Computed values

Task: estimate the DFT-r2SCAN result for SrWS4 (space group I41/a) (constrained to the CaWS4 lattice).
Answer: theoretical band gap 1.34 eV

Task: estimate the DFT-HSE06 result for Ba3CoRu2O9 (space group P-3m1).
Answer: theoretical band gap 2.03 eV

Task: estimate the DFT-HSE06 result for La2MnZnAs2O2 (space group P-4m2).
Answer: theoretical band gap 1.92 eV

Task: estimate the DFT-r2SCAN result for YIrIn (space group P-62m).
Answer: theoretical band gap 0.00 eV

Q: What does HISS give for Cu2GeTe3 (space group Imm2) (-1.5% uniaxial strain parallel to [001])?
A: The theoretical band gap is 0.00 eV.

Task: estimate the DFT-HSE06 result for NaCuHfS3 (space group P21/m).
Answer: theoretical band gap 1.30 eV
Experiment gives NaCuHfS3 (Pnma) a band gap of 1.5 eV (powder, diffuse reflectance).

Q: What does HSE06+D3(BJ) give for Ti4S5Te3 (space group P3m1) (+2.4% uniaxial strain along [11-20], other dimensions held)?
A: The theoretical band gap is 0.00 eV.

Task: estimate the DFT-PBEsol result for In2GaAl2As5 (space group C2/m).
Answer: theoretical band gap 0.00 eV

Task: estimate the DFT-r2SCAN result for LiLa4CuO8 (space group Cmmm).
Answer: theoretical band gap 1.14 eV

Q: What does DFT-HSE06 give for C4H9NO2S (space group P-1)?
A: The theoretical band gap is 5.63 eV.

Task: estimate the DFT-HSE06 result for Hg3Zn5S6Se2 (space group P3m1) (+1.6% biaxial strain in the (0001) plane, other dimensions held).
Answer: theoretical band gap 0.78 eV

Q: What does rev-vdW-DF2 give for NbWAl (space group Imma)?
A: The theoretical band gap is 0.00 eV.